Calculated properties

With DFT (r2SCAN), we obtain for Mg3Zn in Cmcm an E_f of -0.1 eV atom⁻¹. Calculations on orthorhombic ZrGeO4 in Pmn21, No. 31 with DFT (PBE) yield an E_f of -2.5 eV atom⁻¹. With r2SCAN+U, we obtain for hexagonal CsVBr3 in P63/mmc, No. 194 an average volume per atom of 32 Å³ per atom. In the lab, it shows a volume of 31.36 Å³/atom (diffraction). With DFT (PBEsol), we obtain for rhombohedral NaTaN2 in R-3m, No. 166 a G_VRH of 101.7 GPa, a Hill-averaged Young's modulus of 246.9 GPa, a second-order elastic constant C11 of 430.5 GPa, a second-order elastic constant C12 of 83.50 GPa and a second-order elastic constant C13 of 39.93 GPa. With DFT (PBEsol), we obtain for cubic ordered Mg0.75Zn0.25S in P-43m, No. 215 a compression modulus of 63 GPa. Calculations on reidite (ZrSiO4) with PET-OMAD-S (machine-learned potential) yield a G_VRH of 106.8 GPa, a Hill-averaged Young's modulus of 278.2 GPa, a second-order elastic constant C11 of 427.6 GPa, a second-order elastic constant C12 of 187.0 GPa, a second-order elastic constant C13 of 147.9 GPa and a second-order elastic constant C33 of 326.2 GPa. Experiment gives ZrSiO4 (zircon, I41/amd) a shear modulus of 108.92 GPa (single crystal, 298 K, Hill average from single-crystal elastic constants, ultrasonic pulse) and a Young's modulus of 230 GPa (298 K). Calculations on trigonal Ni2ZnGeSi in P3m1, No. 156 with DFT (r2SCAN) yield a mass density of 7.21 g/cm^3, a cohesive energy of 4.14 eV atom⁻¹ and a density of states at the Fermi level of 0.224 per eV per atom. Calculations on NaPF6 in P63 with r2SCAN+rVV10 yield a static relative permittivity of 3. With DFT (PBEsol), we obtain for NaSrP in P-62m a lowest q = 0 optical phonon frequency ν_opt (minus sign if imaginary) of 90.37 cm-1, a Tr(κL)/3 at room temperature of 2.790 W m⁻¹ K⁻¹, a phonon thermal conductivity perpendicular to the c-axis at room temperature of 2.595 W m⁻¹ K⁻¹, a c-axis κ_lat at room temperature of 3.180 W m⁻¹ K⁻¹ and an orientation-averaged phonon thermal conductivity at room temperature for isotopically pure material of 2.793 W m⁻¹ K⁻¹. With an optimally tuned hybrid with spin-orbit coupling, we obtain for trigonal Ba2IF3 in P-3m1, No. 164 a computed band gap of 7.3 eV. Calculations on ScZr3Hg4 in R-3m with DFT (r2SCAN) yield a mass density of 10.86 g/cm^3 and a cohesive energy of 3.13 eV atom⁻¹. Calculations on tetragonal NaAgO in I4/mmm, No. 139 (temperature: 300) with Boltzmann equation in PET-MAD, on a structure that the potential relaxed and DFT didn't yield an average κL at room temperature (MLIP, BTE) of 5.29 W m⁻¹ K⁻¹, a MLIP-BTE lattice thermal conductivity κL in the best-conducting direction at room temperature of 5.42 W m⁻¹ K⁻¹, a lowest principal lattice thermal conductivity (LTC) at room temperature from a phonon BTE calculation with a machine learning potential (MLP) of 5.02 W m⁻¹ K⁻¹, a max-to-min anisotropy ratio of the phonon thermal conductivity at room temperature from BTE calculations with a machine-learned force field of 1.08, a κL,avg (300 K, isotopically pure, BTE, MLIP) of 5.32 W m⁻¹ K⁻¹ and an average phonon linewidth-to-frequency ratio at room temperature from the Boltzmann transport equation with a machine-learned interatomic potential of 1.7 %.